At the r²SCAN level, substitutional titanium on the bismuth site (7-fold site) in Bi2OSF2 [Pmc2_1, no. 26] (1 out of 8) shows a calculated widest gap near the Fermi level of 1.712 eV and a calculated gap between filled and empty levels of 0.584 eV.
According to HSE06, substitutional tellurium on the lead site (site 1 of 2) in red lead (Pb3O4) [Pbam, no. 55] (8.33% Te doping) has a calculated widest gap near the Fermi level of 1.894 eV and a calculated gap between filled and empty levels of 1.894 eV. Measurements on undoped Pb3O4 (red lead, P42/mbc) find a band gap of 2.25 eV.
At the HSE06 level, substitutional arsenic on the tellurium site in ordered ZnS0.75Te0.25 [Amm2, no. 38] (1 out of 4) shows a calculated widest gap near the Fermi level of 1.273 eV.
At the TASK level, K5HBr4 [I4/mmm, no. 139] shows a calculated widest gap near the Fermi level of 6.237 eV and a calculated gap between filled and empty levels of 6.237 eV.
According to r²SCAN+D3(BJ)-ATM, substitutional zinc on the silver site (site 4 of 4) in Ag4HgGe2S7 [Cc, no. 9] (1 out of 8) has a calculated widest gap near the Fermi level of 0.741 eV and a calculated gap between filled and empty levels of 0.000 eV.
According to PBEsol, strontium indate (SrIn2O4) [Fd-3m, no. 227] has a calculated widest gap near the Fermi level of 1.854 eV and a calculated gap between filled and empty levels of 1.854 eV. Measurements on SrIn2O4 (Pnma) find an optical gap of 3.8 eV (from a Tauc plot, at an unstated temperature, by diffuse reflectance, on a powder).
According to HSE06+D3(BJ), a neutral Nb-on-I antisite in NbVI6 [P-31m] (24-atom cell) has a calculated widest gap near the Fermi level of 1.069 eV, a calculated gap between filled and empty levels of 1.069 eV, a net spin moment of the cell of 6 μB and a largest spin moment on one atom of 2.720 μB.
At the HSE12s level, a neutral vacancy on the hydrogen sublattice in H4CoO2Br2 [C2/m, no. 12] (27-atom simulation cell) (remark: doubtful) shows a calculated widest gap near the Fermi level of 2.610 eV.